DFT results

Crystal; Symmetry; System; Method; Result; expt.
CoPRu; F-43m, no. 216; -; r²SCAN; bulk modulus B 222 GPa; -
Fe4NaO8V; C2/m, no. 12; -; r2SCAN+U; ΔE_f -1.85 eV atom⁻¹; -
zircon-type hafnium orthosilicate; -; external pressure of 12 GPa; PET-OMAD-S (machine-learned potential); bulk modulus B 281 GPa; -
Cu6NaRbS4; P-1, no. 2; -; r²SCAN; "density ρ 4.88 g/cm³; energy above the convex hull of competing phases 39 meV per atom; E_coh 3.62 eV atom⁻¹"; -
NaYIn2F6; Fm-3m; -; r²SCAN; theoretical E_g 3.75 eV; -
Mg2HgZnPo4; I-42m; -; r2SCAN+rVV10; net magnetization 0.00 μB per atom; -
La2O3S2V2; I4/mmm, no. 139; -; r²SCAN; net magnetization 0.00 μB per atom; -
BiFe2KO5; P2/c, no. 13; -; r2SCAN+U; "density ρ 5.38 g/cm³; energy above the convex hull of competing phases -7 meV per atom"; -
Li2NaP3Zn3; R3m, no. 160; -; r²SCAN; volume 17.4 Å³ per atom; -
cubic dimagnesium germanide; -; external pressure of 3 GPa; PBE; bulk modulus B 63 GPa; Mg2Ge (Fm-3m) at ambient pressure: bulk modulus 54.6 GPa (single crystal, from measured single-crystal elastic constants)
Ga2La; P6/mmm, no. 191; -; MS2; "N(E) within ~0.2 eV of E_F 0.529 states/eV per atom; ⟨v_F⟩ 4.798 10⁵ m/s"; -
Nb3Os4Ta2; I4/mmm, no. 139; -; r²SCAN; "density ρ 15.76 g/cm³; E_coh 7.77 eV atom⁻¹; density of states at the Fermi energy 0.62 per eV per atom"; -